{"compound": "monoclinic AgTe4", "space_group": "No. 5", "method": "r²SCAN+rVV10", "calculated density [g cm⁻³]": 6.59, "energy relative to competing phases [meV/atom]": 21, "E_coh [eV atom⁻¹]": 2.64}
{"compound": "triclinic GaZnBa", "space_group": "No. 2", "method": "r2SCAN", "V_zz at the Ba nucleus [×10²¹ V/m²]": 5.04, "η_Q(Ba)": 0.65, "Ba NQCC (absolute value) [MHz]": 28.8, "highest NQR transition frequency for Ba [MHz]": 15.4, "V_zz at the Zn nucleus [×10²¹ V/m²]": -6.73, "η_Q(Zn)": 0.61}
{"compound": "Rb3Li2ZnAsTe2", "space_group": "Pmmn", "method": "HSE06+D3", "calculated E_g (direct) [eV]": 2.09, "calculated band gap including spin-orbit coupling [eV]": 1.83, "calculated density [g cm⁻³]": 4.46, "energy relative to competing phases [meV/atom]": 51}
{"compound": "monoclinic InBiTeS2", "space_group": "No. 11", "system": "substitutional Mg on the In site (MgIn)", "method": "HSE06", "ε(1+/1−) − E_v [eV]": 0.37, "E_c − ε(1+/1−) [eV]": 1.24}
{"compound": "rhombohedral GaNi2La", "space_group": "No. 166", "method": "r2SCAN", "remark": "metallic, and in good metals electrons carry most of the heat", "κ_el at room temperature from the Wiedemann–Franz relation [W/(m K)]": 30, "K/G": 2.94, "longitudinal sound velocity v_L [km s⁻¹]": 4.25, "shear wave velocity [km s⁻¹]": 2.06, "Debye-averaged speed of sound [km s⁻¹]": 2.31, "T_D [K]": 262, "lower limit of lattice thermal conductivity [W/(m K)]": 0.67}
{"compound": "tetragonal CoLaCa2Sr", "space_group": "No. 123", "method": "r2SCAN", "unscreened plasma frequency [eV]": 2.35, "RMS Fermi velocity [×10⁵ m/s]": 3.81, "resistivity–mean free path product (ρλ) [×10⁻¹⁶ Ω m²]": 35.7, "smallest principal plasma frequency [eV]": 1.98, "max. plasma freq. [eV]": 2.96, "resistivity–mean free path product along the best axis [×10⁻¹⁶ Ω m²]": 22.6}
{"compound": "rhombohedral MoV7", "space_group": "No. 166", "method": "r2SCAN", "V_zz at the Mo nucleus [×10²¹ V/m²]": -4.50, "η_Q(Mo)": 0.00, "Mo NQCC (absolute value) [MHz]": 2.39, "highest NQR transition frequency for Mo [MHz]": 0.718}
{"compound": "monoclinic PdNi2Li2O6", "space_group": "No. 12", "method": "HSE06", "calculated bandgap energy [eV]": 2.2}
{"compound": "tetragonal Ca2GeSiN4", "space_group": "No. 82", "system": "substitutional Sb on the Ge site (SbGe)", "method": "r²SCAN with HSE06 band edges", "remark": "further charges may be stable", "zero-phonon transition energy for hole capture by the q = -1 defect [eV]": 2.88, "relaxation energy for hole capture in charge state -1 [eV]": 0.90, "⟨ħω⟩ (h⁺ capture, initial q = -1) [meV]": 59, "HR factor S, lower limit (h⁺ capture, charge state -1)": 15.4, "classical barrier height E_b for nonradiative h⁺ capture at q = -1 [eV]": 1.08, "photoluminescence peak energy for radiative recombination of a valence-band hole with the defect in charge state -1 [eV]": 1.98}
{"compound": "monoclinic ordered Mg0.5Zn0.5F2", "space_group": "No. 12", "method": "r²SCAN+rVV10", "enthalpy of formation [eV atom⁻¹]": -3.1}
{"compound": "I41md NbP(001) on I4/mmm Hf3Te2(001)", "method": "r²SCAN+rVV10", "shortest distance across the interface [Å]": 2.65}
{"compound": "orthorhombic ordered CdSe0.5S0.5", "space_group": "No. 65", "method": "PBEsol+D3(BJ)", "remark": "doubtful", "relative permittivity ε_r (electronic contribution, averaged over directions)": 6.755, "directionally averaged long-wavelength refractive index": 2.599, "measured": "CdSe0.5S0.5 (alloy, P63mc): refractive index = 2.35 (film, transmission)"}
{"compound": "monoclinic SnBa2Rb4P4", "space_group": "No. 9", "method": "r²SCAN+rVV10", "volume per atom [Å^3/atom]": 34}
{"compound": "monoclinic FeCa4O5", "space_group": "No. 12", "system": "at 300 kelvin", "method": "r²SCAN+U", "cutoff frequency for 50% of the phonon heat transport in 100 nm grains [cm^-1]": 117, "cutoff frequency for 90% of the phonon heat transport in 100 nm grains [cm^-1]": 328}
{"compound": "monoclinic Y6Sb3AsSe2", "space_group": "No. 12", "method": "r²SCAN+rVV10", "enthalpy of formation [eV atom⁻¹]": -1.7}
{"compound": "Co2NiZn", "space_group": "P4mm", "method": "r²SCAN + spin-orbit coupling", "Ni orbital moment for magnetization along the c axis [μ_B]": 0.031, "orbital magnetic moment of nickel with spins along the a axis [μ_B]": 0.032}
{"compound": "rhombohedral Al3WHf2", "space_group": "No. 166", "method": "rev-vdW-DF2", "DOS near E_F (about ±0.4 eV) [states/eV per atom]": 0.636}
{"compound": "rhombohedral NiPdBaSi", "space_group": "No. 160", "method": "MACE-MPA-0 (machine-learned potential)", "lowest optical-branch frequency at the BZ center (negative for an imaginary mode) [cm^-1]": 48.36}
{"compound": "hexagonal CeIBr", "space_group": "No. 194", "method": "r²SCAN+rVV10", "Fermi-level density of states [per eV per atom]": 0.30}
{"compound": "hexagonal IrNiCa2I", "space_group": "No. 187", "method": "r2SCAN", "calculated density [g cm⁻³]": 6.10, "energy relative to competing phases [meV/atom]": -9, "E_coh [eV atom⁻¹]": 4.26}
{"compound": "orthorhombic Ga2CuNi", "space_group": "No. 62", "method": "r2SCAN", "imaginary part of the interband dielectric function at 3 eV": 18, "imaginary part of the interband dielectric function at 5 eV": 10}
{"compound": "orthorhombic AuPd2V", "space_group": "No. 63", "method": "r2SCAN", "calculated bandgap energy [eV]": 0.0}
{"compound": "monoclinic TcSr3O6", "space_group": "No. 14", "method": "HSE06", "largest sphere-integrated Tc moment magnitude [μ_B]": 0.54}
{"compound": "monoclinic Pt2NiLiO6", "space_group": "No. 12", "method": "r²SCAN+U", "enthalpy of formation [eV atom⁻¹]": -1.0}
{"compound": "NiTiGe half-Heusler", "method": "SCAN", "average electron effective mass [m0]": 0.85}
{"compound": "monoclinic Tl4ThPo4", "space_group": "No. 12", "method": "r²SCAN+rVV10", "number of electrons in occupied 6p states per Tl atom": 1.2, "occupied Tl 6p band center relative to the valence band maximum [eV]": -3.04, "number of electrons in occupied 6p states per Po atom": 4.3, "occupied Po 6p band center relative to the valence band maximum [eV]": -1.73}
{"compound": "cubic InPdIrY", "space_group": "No. 216", "method": "r2SCAN", "mean Bader atomic volume of yttrium [Å³]": 13.4, "mean Bader atomic volume of iridium [Å³]": 24.5, "mean Bader atomic volume of palladium [Å³]": 19.8, "mean Bader atomic volume of indium [Å³]": 17.2}
{"compound": "Ti2Hf3S4Se6", "system": "neutral vacancy on the Ti sublattice (VTi) (next to 4 S and 2 Se) in a sheet, 30-atom supercell, elemental reference states", "method": "r2SCAN", "remark": "doubtful: the cell, or its vacuum, may be too small for this result", "ΔE_f [eV]": 6.3}
{"compound": "amorphous Al0.6Ta0.4O1.16N0.5/Si insulator-semiconductor interface", "method": "dielectric-dependent PBE0", "remark": "a learned potential made the glass; this method failed its lab check", "calculated dielectric film band gap (E_g) [eV]": 4.583}
{"compound": "Pd3PtSi2", "space_group": "Pmc21", "method": "r2SCAN", "unscreened intraband plasma energy [eV]": 4.00, "smallest principal Drude plasma energy ħω_p [eV]": 3.46, "lowest-energy plasmon [eV]": 18.27, "fraction of incident sunlight absorbed by an opaque specimen [%]": 46, "VLT (10 nm film) [%]": 20, "width of the energy range where the principal components of Re ε differ in sign [eV]": 0.00}
{"compound": "tetragonal NbTiCN", "space_group": "No. 119", "method": "PBEsol", "lowest optical-branch frequency at the BZ center (negative for an imaginary mode) [cm^-1]": 174.8}
{"compound": "MgAg3In3", "space_group": "R-3", "method": "r2SCAN", "shear modulus [GPa]": 30, "E [GPa]": 78}